## AlB2-type YSi2, +1.6% uniaxial deformation along [0001]
DFT-HSE06 results
remark: doubtful
strain energy: 1.682 meV atom⁻¹

## Cu2Ga2Te3Se (space group C2), (11-1) surface, ending in CuTe over GaTe, from the bulk band edges
DFT-HSE06 results
surface ionization energy: 5.2 eV

## 4H-SnS2 (space group P63mc), +1.5% shear strain between [1-100] and [11-20]
optB88-vdW results
remark: without LO-TO splitting
top zone-centre optical mode: 334 1/cm
experimental value: unstrained SnS2 (P-3m1): highest zone-centre phonon = 339 cm⁻¹ (single crystal, room-temperature far-infrared reflectivity)

## SrPd2P2 (space group I4/mmm)
DFT-r2SCAN results
Sr 4d PDOS at E_F (states/eV/Sr atom): 0.23
Pd 4d PDOS at E_F (states/eV/Pd atom): 0.33
P 3p PDOS at E_F (states/eV/P atom): 0.35

## BiInF6 (space group R-3)
DFT-r2SCAN results
valence-band separation E_v1 − E_v2: 1.68 eV

## Na6SnI8 (space group Fm-3m)
r2SCAN+rVV10 results
C11: 35.3 GPa
C12: 7.2 GPa
C44: 7.4 GPa

## LaBi2RuO8 (space group Cmmm)
DFT-r2SCAN results
n(La 5d) per atom summed over filled states: 1.1
centroid of the occupied La 5d PDOS (E_F = 0): -3.48 eV
n(La 4f) per atom summed over filled states: 0.2
centroid of the occupied La 4f PDOS (E_F = 0): -2.35 eV
n(Bi 6s) per atom summed over filled states: 1.7
centroid of the occupied Bi 6s PDOS (E_F = 0): -8.72 eV

## MgNi2Ga (space group P4/mmm), keeping the MgPd2Ga lattice
SOGGA results
total magnetic moment per atom: 0.0 μB/atom

## Cs2TlIrI6 (space group Fm-3m)
DFT-HSE06 results
calculated VBM–CBM gap: 2.2 eV

## CaB4S7 (space group Pmn21), Be_B center, site 4b, x/a = 0.25, y/b = 0.17, z/c = 0.39
r2SCAN with HSE06 band edges results
remark: further charges may be stable
emission FWHM at room temperature for electron capture in charge state 0: 0.46 eV

## SrNiPtZn2 (space group Cmcm)
MACE-MPA-0 (machine-learned potential) results
B_0: 77 GPa

## KTlZnF4 (space group I4mm)
r2SCAN shifted to the HSE06 gap results
refractive index at 589 nm (E ⊥ c): 1.70
refractive index n in the crystallographic c direction at λ = 589 nm: 1.69